Simulation summary

When trigonal OZr₆ (P3̄1m) is calculated with r²SCAN, the plasma frequency is 2.79 eV, the rms Fermi velocity is 3.28 ×10⁵ m/s, the resistivity times mean free path is 21.7 ×10⁻¹⁶ Ω m², the lowest plasma frequency is 2.27 eV, the highest plasma frequency is 3.62 eV and the resistivity times mean free path along best axis is 13.8 ×10⁻¹⁶ Ω m². We ran r²SCAN+rVV10 on rhombohedral MnSSe (R3m) and found that its highest mode slope is 4.3 cm-1/GPa, its highest mode Gruneisen parameter is 0.35, its least Gruneisen parameter of modes from 50 cm-1 is 0.28 and its bulk modulus is 30 GPa. When holes in trigonal In₂Se₃ (P3̄m1) is calculated with r²SCAN + SOC (remark: The undoped crystal's own electrons and holes change the coefficient by 10 μV/K or more up to 10¹⁸ per cm³ at 300 K, up to 10²⁰ at 600 K and up to 10²⁰ at 900 K, and the second set's often at heavier doping and lower temperature too. Those values, of which some even have their sign reversed, hang on the gap, and on giving electrons and holes the same relaxation time. r2SCAN usually makes a gap too narrow. HSE06 gives these bands a gap of 0.60 eV), the Seebeck coefficient at 900 K (doping 1e+18 per cm³) is -88 μV/K, the Seebeck coefficient at 900 K (doping 1e+19 per cm³) is -66 μV/K, the Seebeck coefficient at 900 K (doping 1e+20 per cm³) is 167 μV/K and the Seebeck coefficient at 900 K (doping 1e+21 per cm³) is 201 μV/K. We ran HSE on monoclinic Br₂Cu₃F₆Re (C2/m) and found that its computed least direct gap is 0.29 eV. We ran r²SCAN on Mo2CoNi (Pmmm) and found that its plasma frequency is 5.13 eV, its rms Fermi velocity is 4.30 ×10⁵ m/s, its resistivity times mean free path is 9.35 ×10⁻¹⁶ Ω m², its lowest plasma frequency is 4.52 eV, its highest plasma frequency is 5.50 eV and its resistivity times mean free path along best axis is 8.48 ×10⁻¹⁶ Ω m². We ran r²SCAN with HSE06 band edges on v_{N} in 3C-AlN and found that its emission width at 300 K (electron capture at charge +2) is 0.65 eV. We ran r²SCAN+rVV10 on glassy Si₁₅.₃Bi₁₂.₉Pb₁₁O₆₀.₉ (remark: a learned potential made the glass) and found that its harmonic heat capacity (500 K) is 0.341 J/(g K) and its harmonic heat capacity (600 K) is 0.354 J/(g K). We ran r²SCAN on tetragonal AuIr₄Y₅ (P4/mmm) and found that its states at the Fermi level per eV per atom of its element (Y 4d) is 0.25, its states at the Fermi level per eV per atom of its element (Ir 5d) is 0.18 and its states at the Fermi level per eV per atom of its element (Au 5d) is 0.075. We ran r²SCAN on trigonal BaO₆Os₂ (P3̄1m) and found that its largest atomic moment is 1.16 μB, its magnetisation is 0.00 T and its lead of parallel spins over the best other order is -280 meV per magnetic atom. When tetragonal P₂PbSi (I4̄2d) is calculated with HSE06+D3, the magnetic moment is 0.00 μB/atom. As measured, EuPO4 (P21/c) has a shear modulus of 63 GPa (monazite), a Young's modulus of 158 GPa (monazite) and a bulk modulus of 127 GPa (polycrystal). We ran r²SCAN on EuPO4 (P21/c) and found that its shear modulus is 59.5 GPa, its Young's modulus is 153 GPa, its Poisson ratio is 0.28, its density is 5.75 g/cm³, its hydrostatic bulk modulus is 115 GPa and its universal anisotropy index is 0.43. When orthorhombic Co₄GaNi₅ (Cmmm) is calculated with r²SCAN, the magnetic moment is 1.00 μB/atom. When trigonal ThCu₂P₂ (0001) on orthorhombic lead bromide (001) is calculated with r²SCAN+rVV10 with HSE06 band edges, the valence offset (film less substrate) is 2.53 eV. We ran r²SCAN on TaV2B4 (Immm) and found that its plasma frequency is 4.87 eV, its rms Fermi velocity is 4.78 ×10⁵ m/s, its resistivity times mean free path is 10.5 ×10⁻¹⁶ Ω m², its lowest plasma frequency is 4.56 eV, its highest plasma frequency is 5.27 eV and its resistivity times mean free path along best axis is 8.54 ×10⁻¹⁶ Ω m². When rhombohedral Cu₃Rh₂ (R3̄m) (on the lattice of Au2Cu3) is calculated with LDA (VWN), the density of states within about 0.2 eV of the Fermi level is 1.273 states/eV per atom, the spin polarisation near the Fermi level is -43.44 % and the largest spin moment on one atom is 0.737 μB. When the Mg 2p level in trirutile-type Bi₂MgO₆ (reference: magnesium, in space group 194) is calculated with r²SCAN, the binding energy from the valence band top is 47.16 eV, the binding energy shift is -2.34 eV, the initial state part of the shift is -3.92 eV and the screening part of the shift is 1.58 eV. We ran r²SCAN+rVV10 on Rb2MgTe2 (Ibam) (at 300 K) and found that its lattice thermal conductivity (a) is 0.66 W/(m K), its lattice thermal conductivity (b) is 0.54 W/(m K) and its lattice thermal conductivity (c) is 1.2 W/(m K). We ran r²SCAN+U on Ge3MoF9 (Cc) and found that its bulk over shear modulus is 2.31, its longitudinal sound speed is 2.29 km/s, its transverse sound speed is 1.20 km/s, its mean sound speed is 1.34 km/s, its Debye temperature is 155 K and its minimum lattice thermal conductivity is 0.39 W/(m K). When rhombohedral Ba₄PuS₆ (R3̄c) is calculated with r²SCAN+rVV10, the hole mass (in the ab plane) is 7.5 m_e and the hole mass (along c) is 5.5 m_e. When the trigonal Bi₂O₆Sr (101̄2) surface (P3̄1m) is calculated with r²SCAN, the surface energy is 1.03 J/m2. We ran r²SCAN on tetragonal Fe₂O₃Pr₂S₂ (I4/mmm) and found that its shear modulus is 49.3 GPa, its Young's modulus is 126 GPa, its Poisson ratio is 0.28, its density is 5.83 g/cm³, its hydrostatic bulk modulus is 89.5 GPa and its universal anisotropy index is 0.57. When tetragonal AlGeNaO₄ (I4̄) (on the lattice of NaGaGeO4) is calculated with G0W0+BSE, the binding energy of the lowest direct exciton is 1.301 eV, the energy of the lowest bright exciton is 6.864 eV and the refractive index at 589 nm with excitons is 1.577. When tetragonal AsSb₂Sn₃ (I4/mmm) is calculated with r²SCAN+rVV10, the mean Bader basin volume (Sn) is 24.2 Å³, the mean Bader basin volume (Sb) is 30.5 Å³ and the mean Bader basin volume (As) is 27.4 Å³. We ran r²SCAN + SOC on holes in orthorhombic Ba₄Se₃Te (Pmmm) and found that its Seebeck coefficient at 300 K (doping 1e+18 per cm³) is 493 μV/K, its Seebeck coefficient at 300 K (doping 1e+19 per cm³) is 304 μV/K, its Seebeck coefficient at 300 K (doping 1e+20 per cm³) is 154 μV/K and its Seebeck coefficient at 300 K (doping 1e+21 per cm³) is 57 μV/K. We ran r²SCAN+rVV10 with HSE06 band edges on a vanadium substitutional on magnesium in tetragonal Ag₂MgSiTe₄ (I4̄2m) (remark: further charges may be stable) and found that its transition level above valence band (+1/0) is 0.41 eV and its transition level below conduction band (+1/0) is 1.01 eV. We ran r²SCAN+rVV10 shifted to the HSE06 gap on In2NbBr4Cl2 (C2/m) and found that its refractive index at 589 nm (at 14° from c) is 2.35, its refractive index at 589 nm (at 11° from b) is 2.38 and its refractive index at 589 nm (at 48° from a) is 2.47. We ran r²SCAN on orthorhombic MoV₂W₅ (Pbam) and found that its resistivity times mean free path along worst axis is 12.1 ×10⁻¹⁶ Ω m². When Mg2RhIrO8 (Cmmm) (at 600 K) is calculated with r²SCAN, the lattice thermal conductivity (a) is 7.4 W/(m K), the lattice thermal conductivity (b) is 5.4 W/(m K) and the lattice thermal conductivity (c) is 19 W/(m K). When orthorhombic CaScZn₁₀ (Pmmm) is calculated with r²SCAN, the resistivity times mean free path along worst axis is 17.6 ×10⁻¹⁶ Ω m². We ran GGA-PBEsol on monoclinic Cs₂HKO₈Te₂ (C2/m) and found that its formation energy is -1.30 eV/atom. We ran r²SCAN on TaIr3Al2 (P4/mmm) (at 5 GPa) and found that its change in volume is -1.775 %. We ran r²SCAN on rhombohedral ErLiSe₂ (R3̄m) and found that its highest mode slope is 9.2 cm-1/GPa, its highest mode Gruneisen parameter is 1.63, its least Gruneisen parameter of modes from 50 cm-1 is 0.96 and its bulk modulus is 45 GPa.